Calculated properties

1. CsAl(NH2)4 in P4/n: r2SCAN+rVV10 highest phonon frequency 3561 cm-1, mean phonon frequency 1103 cm-1, Debye temperature of the mean phonon frequency 2116 K, widest phonon gap 1844 cm-1, zero point energy 205.1 meV/atom, isochoric specific heat at 298 K 0.798 J/(g K)
2. alpha-nickel(II) molybdate in C2/m: r2SCAN+U highest phonon frequency 1023 cm-1, highest longitudinal phonon frequency at gamma 1021 cm-1, mean phonon frequency 391 cm-1, Debye temperature of the mean phonon frequency 750 K, widest phonon gap 103 cm-1, zero point energy 72.7 meV/atom
3. cesium holmium bromide Cs₃Ho₂Br₉ in R3̄c: r2SCAN+rVV10 highest phonon frequency 211 cm-1, highest longitudinal phonon frequency at gamma 211 cm-1, mean phonon frequency 87 cm-1, Debye temperature of the mean phonon frequency 167 K, widest phonon gap 21 cm-1, zero point energy 16.2 meV/atom
4. manganese cobalt boride Mn₃Co₂₀B₆ in Fm3̄m: DFT (r2SCAN) highest phonon frequency 575 cm-1, mean phonon frequency 275 cm-1, Debye temperature of the mean phonon frequency 527 K, widest phonon gap 104 cm-1, zero point energy 51.1 meV/atom, isochoric specific heat at 298 K 0.436 J/(g K)
5. silver scandium fluoride AgScF₄ in P2₁/c: DFT (r2SCAN) highest phonon frequency 630 cm-1, highest longitudinal phonon frequency at gamma 630 cm-1, mean phonon frequency 236 cm-1, Debye temperature of the mean phonon frequency 454 K, widest phonon gap 0 cm-1, zero point energy 44.0 meV/atom
6. K₃SbSeS₃ in R3c: r2SCAN+rVV10 highest phonon frequency 382 cm-1, highest longitudinal phonon frequency at gamma 382 cm-1, mean phonon frequency 154 cm-1, Debye temperature of the mean phonon frequency 295 K, widest phonon gap 98 cm-1, zero point energy 28.6 meV/atom
7. scandium tungsten oxide ScWO₄ in Cmmm: r2SCAN+U highest phonon frequency 857 cm-1, mean phonon frequency 376 cm-1, Debye temperature of the mean phonon frequency 720 K, widest phonon gap 0 cm-1, zero point energy 69.8 meV/atom, isochoric specific heat at 298 K 0.383 J/(g K)
8. barium hafnium ruthenium oxide Ba₃HfRu₂O₉ in P6₃/mmc: DFT (r2SCAN) (remark: has imaginary modes; may be too low, without LO-TO splitting) highest phonon frequency 791 cm-1
9. Na2Tm2B2TeO10 in P21/c: DFT (r2SCAN) highest phonon frequency 1475 cm-1, highest longitudinal phonon frequency at gamma 1469 cm-1, mean phonon frequency 444 cm-1, Debye temperature of the mean phonon frequency 852 K, widest phonon gap 214 cm-1, zero point energy 82.6 meV/atom
10. stannite-type CuZn₂InSe₄: DFT (r2SCAN) highest phonon frequency 234 cm-1, highest longitudinal phonon frequency at gamma 234 cm-1, mean phonon frequency 145 cm-1, Debye temperature of the mean phonon frequency 278 K, widest phonon gap 7 cm-1, zero point energy 27.0 meV/atom [lab value: CuZn2InSe4 (sphalerite, cation-disordered, F-43m): Debye temperature 259 K (ceramic, calorimetric, heat capacity)]
11. Ca₂RhSbO₆ in P2₁/c: DFT (r2SCAN) highest phonon frequency 708 cm-1, highest longitudinal phonon frequency at gamma 701 cm-1, mean phonon frequency 352 cm-1, Debye temperature of the mean phonon frequency 676 K, widest phonon gap 25 cm-1, zero point energy 65.5 meV/atom
12. PbSe3 in P21/m: r2SCAN+rVV10 highest phonon frequency 368 cm-1, mean phonon frequency 109 cm-1, Debye temperature of the mean phonon frequency 210 K, widest phonon gap 183 cm-1, zero point energy 20.3 meV/atom, isochoric specific heat at 298 K 0.217 J/(g K)
13. lead titanium oxide in R3̄: r2SCAN+rVV10 highest phonon frequency 724 cm-1, highest longitudinal phonon frequency at gamma 724 cm-1, mean phonon frequency 325 cm-1, Debye temperature of the mean phonon frequency 623 K, widest phonon gap 0 cm-1, zero point energy 60.4 meV/atom [lab value: PbTiO3 (P4mm): Debye temperature 337 K (polycrystal, calorimetric, specific heat)]
14. Ca-Rh-Sn compound CaRh₂Sn in Fm3̄m: DFT (r2SCAN) highest phonon frequency 277 cm-1, mean phonon frequency 155 cm-1, Debye temperature of the mean phonon frequency 298 K, widest phonon gap 97 cm-1, zero point energy 28.9 meV/atom, isochoric specific heat at 298 K 0.259 J/(g K)
15. copper zinc tin sulfide in P4̄2m: DFT (r2SCAN) (remark: may be too low, without LO-TO splitting) highest phonon frequency 367 cm-1
16. SrCa4P8 in C2/m: DFT (r2SCAN) highest phonon frequency 492 cm-1, highest longitudinal phonon frequency at gamma 492 cm-1, mean phonon frequency 229 cm-1, Debye temperature of the mean phonon frequency 440 K, widest phonon gap 49 cm-1, zero point energy 42.6 meV/atom
17. Zr3Fe2Si3 in Cmcm: DFT (r2SCAN) highest phonon frequency 408 cm-1, mean phonon frequency 237 cm-1, Debye temperature of the mean phonon frequency 454 K, widest phonon gap 52 cm-1, zero point energy 44.1 meV/atom, isochoric specific heat at 298 K 0.377 J/(g K)
18. potassium neodymium telluride KNdTe₄ in P4/nbm: r2SCAN+rVV10 highest phonon frequency 181 cm-1, mean phonon frequency 98 cm-1, Debye temperature of the mean phonon frequency 188 K, widest phonon gap 17 cm-1, zero point energy 18.3 meV/atom, isochoric specific heat at 298 K 0.211 J/(g K)
19. HoCr6Ge6 in Amm2: DFT (r2SCAN) highest phonon frequency 327 cm-1, mean phonon frequency 177 cm-1, Debye temperature of the mean phonon frequency 340 K, widest phonon gap 0 cm-1, zero point energy 33.0 meV/atom, isochoric specific heat at 298 K 0.332 J/(g K)
20. skutterudite Sn₃Ir₂Se₃ in R3̄: DFT (r2SCAN) highest phonon frequency 252 cm-1, highest longitudinal phonon frequency at gamma 252 cm-1, mean phonon frequency 155 cm-1, Debye temperature of the mean phonon frequency 298 K, widest phonon gap 7 cm-1, zero point energy 28.9 meV/atom
21. CaAlO(BO₃) in Ccc2: DFT (r2SCAN) highest phonon frequency 1398 cm-1, highest longitudinal phonon frequency at gamma 1389 cm-1, mean phonon frequency 516 cm-1, Debye temperature of the mean phonon frequency 990 K, widest phonon gap 233 cm-1, zero point energy 96.0 meV/atom
22. mercury neptunium oxide Hg₂NpO₄ in P1̄: r2SCAN+rVV10 highest phonon frequency 704 cm-1, highest longitudinal phonon frequency at gamma 704 cm-1, mean phonon frequency 251 cm-1, Debye temperature of the mean phonon frequency 482 K, widest phonon gap 0 cm-1, zero point energy 46.8 meV/atom
23. potassium lithium hafnium chloride KLiHfCl₆ in P3̄1c: r2SCAN+rVV10 highest phonon frequency 353 cm-1, highest longitudinal phonon frequency at gamma 353 cm-1, mean phonon frequency 162 cm-1, Debye temperature of the mean phonon frequency 312 K, widest phonon gap 12 cm-1, zero point energy 30.2 meV/atom
24. Li6TeO6 in R-3: DFT (r2SCAN) highest phonon frequency 768 cm-1, highest longitudinal phonon frequency at gamma 768 cm-1, mean phonon frequency 410 cm-1, Debye temperature of the mean phonon frequency 786 K, widest phonon gap 0 cm-1, zero point energy 76.2 meV/atom
25. BaH₂SiP₄O₁₄ in P1̄: DFT (r2SCAN) highest phonon frequency 2862 cm-1, highest longitudinal phonon frequency at gamma 2834 cm-1, mean phonon frequency 631 cm-1, Debye temperature of the mean phonon frequency 1210 K, widest phonon gap 1441 cm-1, zero point energy 117.3 meV/atom
26. Rb4MgF6 in R-3c: DFT (r2SCAN) highest phonon frequency 446 cm-1, highest longitudinal phonon frequency at gamma 446 cm-1, mean phonon frequency 188 cm-1, Debye temperature of the mean phonon frequency 362 K, widest phonon gap 37 cm-1, zero point energy 35.0 meV/atom
27. strontium scandium zirconium oxide Sr₂ScZrO₆ in C2/m: DFT (r2SCAN) (remark: has imaginary modes; may be too low, without LO-TO splitting) highest phonon frequency 750 cm-1
28. Sr₃V₂O₃S₄ in P6₃: DFT (r2SCAN) (remark: may be too low, without LO-TO splitting) highest phonon frequency 858 cm-1
29. magnesium manganese tin oxide MgMnSnO₄ in Imma: r2SCAN+U highest phonon frequency 673 cm-1, highest longitudinal phonon frequency at gamma 673 cm-1, mean phonon frequency 352 cm-1, Debye temperature of the mean phonon frequency 676 K, widest phonon gap 0 cm-1, zero point energy 65.5 meV/atom
30. Mg4P6N12Se in I-43m: DFT (r2SCAN) highest phonon frequency 1188 cm-1, highest longitudinal phonon frequency at gamma 1173 cm-1, mean phonon frequency 564 cm-1, Debye temperature of the mean phonon frequency 1082 K, widest phonon gap 53 cm-1, zero point energy 104.9 meV/atom
31. calcium copper oxide CaCu₂O₄ in I4₁/a: DFT (r2SCAN) highest phonon frequency 691 cm-1, highest longitudinal phonon frequency at gamma 691 cm-1, mean phonon frequency 375 cm-1, Debye temperature of the mean phonon frequency 719 K, widest phonon gap 54 cm-1, zero point energy 69.7 meV/atom
32. zinc vanadium sulfide ZnV₂S₄ in Ima2: DFT (r2SCAN) highest phonon frequency 414 cm-1, highest longitudinal phonon frequency at gamma 408 cm-1, mean phonon frequency 239 cm-1, Debye temperature of the mean phonon frequency 459 K, widest phonon gap 0 cm-1, zero point energy 44.5 meV/atom